DFT results

compound & space group & system & theory & result & measured \\
\hline
MgCdY6Si4 & P4/mmm & on the lattice of MgCdY6Al4 & DFT-PBEsol & density of states within about 0.4 eV of the Fermi level 0.865 states/eV per atom & - \\
half-Heusler magnesium silver antimonide & - & - & DFT-PBEsol & density of states within about 0.4 eV of the Fermi level 0.161 states/eV per atom; shear modulus (Hill average) 19.59 GPa; Young's modulus (Hill average) 53.57 GPa; elastic constant C11 79.33 GPa; elastic constant C12 61.41 GPa; elastic constant C44 32.82 GPa & MgAgSb (I-4c2): Young's modulus 55 GPa (polycrystal, nanostructure, indentation) \\
NbRu5CoAl5 & I-4m2 & at 9 GPa & DFT-PBEsol & density of states within about 0.4 eV of the Fermi level 0.555 states/eV per atom & - \\
YSc3Hf4Ag4 & Cm & - & AM05 & density of states within about 0.4 eV of the Fermi level 0.890 states/eV per atom & - \\